Calculated properties

CsCl-type FeSi, +2% biaxial strain parallel to (110) / DFT-PBEsol (remark: without LO-TO splitting) / highest zone-center phonon frequency: 348 cm-1; vs experiment: unstrained FeSi (cubic B20, P213): highest zone-centre phonon 436 cm⁻¹ (Raman scattering)
LiZn$_{2}$Mn$_{3}$O$_{8}$ (C2/m, No. 12) / r²SCAN+U / field gradient Vzz (Li): 0.072 ×10²¹ V/m² / field gradient's asymmetry (Li): 0.72 / quadrupole coupling size (Li): 0.070 MHz / highest NQR line (Li): 0.038 MHz / field gradient Vzz (Zn): 1.50 ×10²¹ V/m² / field gradient's asymmetry (Zn): 0.80
TiCrRhZn (F$\bar{4}$3m, No. 216) / DFT-r2SCAN / unscreened plasma energy of free electrons: 1.61 eV / lowest plasmon: 14.94 eV / sunlight absorbed by an opaque piece: 45 % / daylight through a 10 nm film: 21 % / mean interband ε2 from 800 to 2500 nm: 28
La$_{3}$Pd$_{2}$Au (R$\bar{3}$c, No. 167) / DFT-r2SCAN / electrons per atom (filled shells, La 5d): 2.0 / band centre from the Fermi level (filled shells, La 5d): -2.12 eV / electrons per atom (filled shells, La 4f): 0.2 / band centre from the Fermi level (filled shells, La 4f): -2.25 eV / electrons per atom (filled shells, Pd 4d): 9.2 / band centre from the Fermi level (filled shells, Pd 4d): -3.55 eV
LuMoO4 (C2/c) / the RPA on the spins' coupling (on r²SCAN+U's orbitals) (remark: too small to rank the orders) / lead of parallel spins by the RPA: -4 meV per magnetic atom
(100)-oriented Zr$_{2}$Rh$_{2}$Ag surface (P4/mbm, No. 127), 11.2-Å-thick slab / DFT-HSE06 (remark: doubtful: it includes the strain energy of another functional's geometry) / surface energy: 1.9 J/m2
Ruddlesden-Popper Sr$_{2}$TiO$_{4}$ (I4/mmm, No. 139), Al$_\text{Ti}$ center, at the chemical potential limit most favorable to the defect / r²SCAN with HSE06 band edges (remark: further charges may be stable) / formation energy with Fermi level at valence band top (charge +1): 0.91 eV
Co(SCN)$_{2}$ (C2/m, No. 12) / r²SCAN+rVV10 / largest spin moment within a sphere: 2.38 μB; vs experiment: ordered moment 3.02 μB (for Co, at 1.5 K, by neutron diffraction, on a powder)